Computed values

We ran r²SCAN on B20 RhSn and found that its incompressibility is 160 GPa. When Zr2Ni4ZnAl (P-3m1) is calculated with SevenNet-0 (machine-learned potential), the incompressibility is 152 GPa. When Mg48Si34O85(OH)62 (Pm) is calculated with B3LYP, the incompressibility is 60 GPa. We ran r²SCAN on SrCa2Ga (Cmcm) and found that its incompressibility is 23 GPa. We ran PET-OMat-S (machine-learned potential) on Sc2TiPtN (P4/mmm) and found that its incompressibility is 142 GPa. When scheelite-type YCrO4 is calculated with r2SCAN+U, the incompressibility is 156 GPa. Experimentally, it has a bulk modulus of 151 GPa (powder, XRD in diamond-anvil cell). When Ta3PdN (Cmcm) is calculated with r²SCAN, the incompressibility is 256 GPa. When La2AuGaAl6 (P4mm) is calculated with r²SCAN, the incompressibility is 84 GPa. We ran r2SCAN+U on TaV2MoO6 (R3) and found that its incompressibility is 184 GPa. When Ca3Pd4P4 (Pmmm) is calculated with r²SCAN, the incompressibility is 104 GPa. We ran r2SCAN+U on YVO3 (Pnma) and found that its incompressibility is 198 GPa. When V10Ga6C (P-31m) is calculated with r²SCAN, the incompressibility is 161 GPa. When PdSnF6 (P-31c) is calculated with r²SCAN, the incompressibility is 42 GPa. When TaS5 (P21/m) is calculated with r2SCAN+rVV10, the incompressibility is 34 GPa. When Fr2TlScF6 (Fm-3m) is calculated with r²SCAN, the incompressibility is 38 GPa. When HfPtGe (Pnma) is calculated with PET-MAD-S 1.6 (machine-learned potential), the incompressibility is 166 GPa. We ran r2SCAN+U on Ba2V2O7 (P-1) and found that its incompressibility is 47 GPa. When CsGaTe2 (C2/c) is calculated with r2SCAN+rVV10, the incompressibility is 21 GPa. We ran GGA-PBEsol on InSbSe2 (R-3m) and found that its incompressibility is 46 GPa. We ran PET-OMat-S (machine-learned potential) on Sc5Co4In (P4/mmm) and found that its incompressibility is 92 GPa. When YInS2 (R3m) is calculated with GGA-PBEsol, the incompressibility is 46 GPa. When NaIn2Se2 (R-3m) is calculated with r2SCAN+rVV10, the incompressibility is 41 GPa. We ran r2SCAN+rVV10 on MgAl2S4 (R-3m) and found that its incompressibility is 43 GPa. When ScHf3Pt4Ge4 (P-43m) is calculated with LDA, the incompressibility is 163 GPa.